{"formula": "BCa2FN2", "sg": "No. 71", "xc": "r2SCAN", "density [g/cm³]": 2.78, "energy above competing phases [meV/atom]": 70, "cohesive energy [eV/atom]": 5.50, "experiment": "BCa2FN2 (orthorhombic, Pnma): density = 2.745 g/cm³ (from X-ray cell)"}
{"formula": "LiMnCl4", "sg": "Fdd2", "xc": "r2SCAN+U", "density [g/cm³]": 2.60, "energy above competing phases [meV/atom]": 23}
{"formula": "PtSi4Zr4", "sg": "No. 12", "xc": "r2SCAN", "density [g/cm³]": 7.12, "energy above competing phases [meV/atom]": 31, "cohesive energy [eV/atom]": 6.27, "states at Fermi level [per eV per atom]": 0.36}
{"formula": "Ca4F3LiN2", "sg": "No. 12", "xc": "r2SCAN", "density [g/cm³]": 2.83, "energy above competing phases [meV/atom]": 17, "cohesive energy [eV/atom]": 4.64}
{"formula": "antiperovskite Sc3InB", "sg": "Pm-3m", "xc": "PBEsol", "density [g/cm³]": 4.342, "mean distance to the nearest neighbour [Å]": 2.510, "lattice constant a [Å]": 4.636, "mean distance from the B site to its 6 nearest neighbours [Å]": 2.318, "experiment": "a = 4.56 Å (diffraction)"}
{"formula": "C4O3Sb2", "sg": "No. 147", "xc": "r2SCAN+rVV10", "density [g/cm³]": 3.83, "energy above competing phases [meV/atom]": 106, "cohesive energy [eV/atom]": 5.70, "states at Fermi level [per eV per atom]": 0.00}
{"formula": "Rb3AuPb2Sn2", "sg": "Pmmn", "xc": "r2SCAN+rVV10", "density [g/cm³]": 5.88, "cohesive energy [eV/atom]": 2.78}
{"formula": "Cu7O8", "sg": "No. 71", "xc": "r2SCAN", "density [g/cm³]": 5.21, "cohesive energy [eV/atom]": 3.99, "states at Fermi level [per eV per atom]": 0.181}